F₆K₂LaNa [P4/mbm, #127] by MS1 → mean electron effective mass 0.65 electron masses
Al₈Cu₄Lu [I4/mmm, #139] by r²SCAN → width of hyperbolic range 0.00 eV, mean interband ε2 from 800 to 2500 nm 62
KLaS2 [R-3m], Tb on La's site, in the growth that favours it most by r²SCAN+rVV10 with HSE06 band edges → formation energy with Fermi level at valence band top (charge +2) -0.22 eV, formation energy with Fermi level at valence band top (charge +1) -0.20 eV, formation energy with Fermi level at valence band top (charge 0) 0.14 eV
Hg₃Se₄Sn [I4/mmm, #139] by PET-OMat-S (machine-learned potential) → lowest optical phonon at the zone centre (negative if imaginary) 25.17 cm⁻¹
Ga₂La₃Sn₃ [Cmcm, #63], (001)-oriented surface, LaSn₃-terminated, with Ga beneath and, on the other side, Ga-terminated, with 2 La beneath by r²SCAN → mean surface energy 1.06 J/m², mean tensile surface stress averaged over directions 1.2 N/m
SeTe₃Zn₄ [P3m1, #156] by GGA-PBEsol → hole mass (harmonic mean over directions) 0.213 m_e, shear modulus (Hill average) 24.24 GPa, Young's modulus (Hill average) 63.06 GPa, elastic constant C11 86.89 GPa, elastic constant C12 38.99 GPa
Ag2GaAlO4 [P2/c] by r²SCAN → formation energy -1.80 eV per atom
HfInNiSe₃ [Cmcm, #63] by HSE06 → calculated band gap 0.85 eV
KSm2Sb3Se8 [Pnma] by r²SCAN+rVV10 → nearest neighbours (Sb–Se) 2.61 Å, nearest neighbours (Sm–Se) 2.87 Å, nearest neighbours (K–Se) 3.31 Å
CaO₃Sn [Pnma, #62], erbium substitutional on calcium by r²SCAN with HSE06 band edges (remark: further charges may be stable; 4f levels left out) → transition level above valence band (+1/0) 4.16 eV, transition level below conduction band (+1/0) 0.02 eV
Mo₂PdV₃ [P4/mmm, #123] by r²SCAN → net magnetic moment 0.00 μB per atom
stannite CdCu₂SiTe₄ [I-42m, #121] by AMSET without the carriers' screening of phonons (r²SCAN's bands fitted to HSE06's, with spin-orbit coupling) → share of polar phonons in the pure crystal's scattering of holes at 600 K 91 %, ratio of the best axis's peak power factor with holes at 600 K by AMSET to the worst axis's at that doping 1.1, peak power factor with holes at 600 K by AMSET along the best axis 26.9 μW/(cm K²), conductivity with 10¹⁹ holes per cm³ at 600 K by AMSET 106 S/cm, mobility with 10¹⁹ holes per cm³ at 600 K by AMSET 66 cm²/(V s)
LaSn₂ [Fd-3m, #227], cell parameters taken from LaIn₂ by GGA-PBEsol → density of states within about 0.2 eV of the Fermi level 0.767 states/eV per atom, Drude plasma energy (mean over directions) 4.832 eV, resistivity times mean free path, ρλ (mean over directions) 13.21 10⁻¹⁶ Ω m²
B₂H₂In₂Na₂O₁₈P₄ [P2₁/c, #14] by r²SCAN → energy above hull 0.0 meV/atom, cohesive energy 5.23 eV/atom, density 3.53 g/cm³ [lab value: B2H2In2Na2O18P4 (monoclinic): density = 3.513 g/cm³ (calculated from X-ray cell)]
AlNi₂O₄ [Fd-3m, #227] by r²SCAN+U → net magnetic moment 0.43 μB per atom
GeMgRh₂ [P4/mmm, #123] by r²SCAN → field gradient Vzz (Ge) 3.51 ×10²¹ V/m², field gradient's asymmetry (Ge) 0.00, quadrupole coupling size (Ge) 16.7 MHz, highest NQR line (Ge) 2.78 MHz
Lu₂O₅Ti [Pnma, #62], (101)-oriented surface, O-terminated, with Ti, Lu, O, 2 O, O, O, Ti, Lu, LuO and O beneath by r²SCAN → filled surface states above valence top 0.80 eV, tensile surface stress averaged over directions 3.2 N/m
As₄B₃In [P-4m2, #115] by HSE06 → lowest optical phonon at the zone centre (negative if imaginary) 59.65 cm⁻¹
CaF₁₁Zr₂ [Ibam, #72] by r²SCAN → mean Bader charge (Ca) 1.74 e, mean Bader charge (Zr) 2.91 e, mean Bader charge (F) -0.69 e
CaO₆Ru₂ [Pnma, #62], absolute temperature 600 K by r²SCAN → lattice thermal conductivity (a) 3.2 W/(m K), lattice thermal conductivity (b) 5.0 W/(m K), lattice thermal conductivity (c) 3.2 W/(m K)
wolframite-type ScNbO4 [P2/c], Sb substituting for Nb, 1 in 4 by HSE06 → calculated widest gap near the Fermi level 5.097 eV, calculated gap between filled and empty levels 5.097 eV [lab value: ScNbO4 (P2/c): optical gap = 4.8 eV (from a fit with excitons, not a Tauc plot, at room temperature, by diffuse reflectance, on a powder)]
As₂Te₅ [C2/m, #12] by r²SCAN+rVV10 → interband ε2 (0.5 eV) 16, interband ε2 (0.75 eV) 21, interband ε2 (1 eV) 21, interband ε2 (1.25 eV) 24, interband ε2 (1.5 eV) 24, interband ε2 (2 eV) 24
CuO₆Sr₂Ta [C2/m, #12] by r²SCAN → elastic constant (C46) -19.3 GPa
BaLaAlO4 [P212121] by r²SCAN (remark: signs depend on the cell's orientation) → electrons' part of the Pockels coefficient (r63) 0.26 pm/V, electrons' part of the Pockels coefficient (r52) 0.26 pm/V, electrons' part of the Pockels coefficient (r41) 0.25 pm/V